Calculated properties

r2SCAN+rVV10 predicts that FrSb3F10 (Cm, no. 8) has a share of Sb s in the valence edge of 34 %. r2SCAN gives KHgF3 (R-3c) a net magnetic moment of 0.0 μB per atom. r2SCAN gives Li6PCl3 (P-6m2, no. 187) a density of 1.63 g/cm³ and a cohesive energy of 3.18 eV/atom. r2SCAN+rVV10 predicts that AuAlSe2 (R-3m, no. 166) has a density of 7.04 g/cm³, an energy above competing phases of 48 meV/atom and a cohesive energy of 3.84 eV/atom. r2SCAN predicts that CePtGe (I4_1md, no. 109) (remark: the magnetic order is undecided) has a largest atomic moment of 0.92 μB, a magnetisation of 0.17 T, a size of the spin polarisation at Fermi level of 44 % and a lead of parallel spins over the best other order of 1 meV per magnetic atom. r2SCAN gives chalcopyrite LiInTe2 (I-42d, no. 122) an electronic permittivity by r2SCAN of 6.44. PET-OMat-S (machine-learned potential) predicts that KLaO2 (R-3m, no. 166) has a volume of 19 Å³ per atom. When it is measured, the volume is 18.49 Å³/atom (diffraction). r2SCAN predicts that FeCoAs2 (Pmc2_1, no. 26) has a largest atomic moment of 2.05 μB, a magnetisation of 0.00 T, a size of the spin polarisation at Fermi level of 0.0 % and a lead of parallel spins over the best other order of -52 meV per magnetic atom. r2SCAN+rVV10 gives NaTi2VSe4 (P-3m1, no. 164) a density of 5.09 g/cm³, an energy above competing phases of 43 meV/atom and a cohesive energy of 4.59 eV/atom. PBE gives LiVMoO6 (Ama2) a density of 1.25 g/cm³, an energy above competing phases of 19 meV/atom and a cohesive energy of 5.73 eV/atom. r2SCANh gives Li2CaBeN2 (P2_1/c, no. 14) a calculated band gap of 1.9 eV. r2SCAN+rVV10 gives Sr2CrRuO6 (R-3, no. 148) a density of 6.07 g/cm³, an energy above competing phases of -61 meV/atom and a cohesive energy of 5.64 eV/atom. PBE predicts that Mn2O(PO4) (I4_1/amd, no. 141) has a density of 3.93 g/cm³, an energy above competing phases of 10 meV/atom, a cohesive energy of 5.21 eV/atom and a states at Fermi level of 0.20 per eV per atom. PBE predicts that MoIr3 (P63/mmc) has a shear modulus of 192 GPa and a Young's modulus of 485 GPa. r2SCAN+U predicts that NaFeF3 (Cc, no. 9) has a largest atomic moment of 3.43 μB, a magnetisation of 0.00 T and a lead of parallel spins over the best other order of -25 meV per magnetic atom. In experiments on NaFeF3 (Pnma), the ordered moment is 4.25 μB (for Fe, at 2 K, by neutron diffraction, on a powder). HSE06 predicts that NaCuSe2 (Pnnm, no. 58) has a calculated least direct gap of 1.47 eV. r2SCAN+U gives KMnCl3 (Pm-3m, no. 221) a largest atomic moment of 4.45 μB, a magnetisation of 0.00 T and a lead of parallel spins over the best other order of -44 meV per magnetic atom. As measured, KMnCl3 (α, Pnma) has an ordered moment of 4.6 μB (for Mn). PBEsol, harmonic predicts that TlBa2PaO6 (P2_1/c, no. 14) has a lowest optical phonon at Γ (negative if imaginary) by PBEsol of 59 cm⁻¹, a highest phonon at Γ without the LO shift by PBEsol of 674 cm⁻¹, a lowest phonon among the waves that double the cell (negative if imaginary) by PBEsol of 41 cm⁻¹, a most imaginary phonon (negative, or 0 if there is none) by PBEsol of 0 cm⁻¹, a top of the phonon spectrum by PBEsol of 677 cm⁻¹ and a mean phonon frequency by PBEsol of 233 cm⁻¹. r2SCANh predicts that Cu3PS4 (P-43m, no. 215) has a calculated band gap of 0.7 eV. r2SCAN gives Hg2Sb4O5Br4 (C2, no. 5) a calculated Kane energy of the transition across the least direct gap of 1.13 eV. r2SCAN gives LiVO3 (R3c, no. 161) a volume of 9 Å³ per atom. r2SCAN gives defect chalcopyrite ZnGa2Te4 (I-4, no. 82) a formation energy of -0.5 eV per atom. PBE0 predicts that rock-salt CaSe (Fm-3m) (-1% biaxial strain in the (001) plane) has a calculated smallest direct gap of 4.649 eV. Experimentally, unstrained CaSe (NaCl type, Fm-3m) has a smallest direct gap of 4.9 eV (single crystal, 2 K, direct gap at X point). HSE06@PBE predicts that beta-Li3N (-3% uniaxial strain along [1-100]) has a calculated smallest direct gap of 3.350 eV. PBEsol gives Ba2ZnN2 (I4/mmm, no. 139) (remark: doubtful) a mean electron effective mass of 0.93 electron masses. PBE predicts that Ge2SSe (P2_1/m, no. 11) has a calculated smallest direct gap of 1.074 eV. Measurements on Ge2SSe (alloy, Pnma) find a smallest direct gap of 1.38 eV (polarised absorption and photoreflectance). r2SCAN gives rock-salt TiC (Fm-3m, no. 225) (+1.6% biaxial strain in the (110) plane, other dimensions held) (remark: without LO-TO splitting) a highest zone-center phonon frequency of 491 cm⁻¹. PBEsol gives L10 PtZn (at 7.5 GPa) a density of states within about 0.2 eV of the Fermi level of 0.209 states/eV per atom, a mean Fermi velocity of 11.63 10⁵ m/s, a shear modulus (Hill average) of 84.81 GPa, a Young's modulus (Hill average) of 227.9 GPa, an elastic constant C11 of 390.6 GPa and an elastic constant C12 of 140.8 GPa. HSE06 predicts that CaGaSiN3 (Cc, no. 9) has a net magnetic moment of 0.0 μB per atom. PBE disordered spins, mean field predicts that Mg2NiCo2Se5 (P-4m2) (transition: Néel) has a mean-field Néel temperature from disordered spins of 292 K. r2SCAN predicts that Fe8Co3Rh5 (Pm-3m, no. 221) has a net magnetic moment of 2.3 μB per atom. PBEsol predicts that TiSi3C4 (P-4m2, no. 115) has a lowest optical phonon at the zone centre (negative if imaginary) of 175.4 cm⁻¹.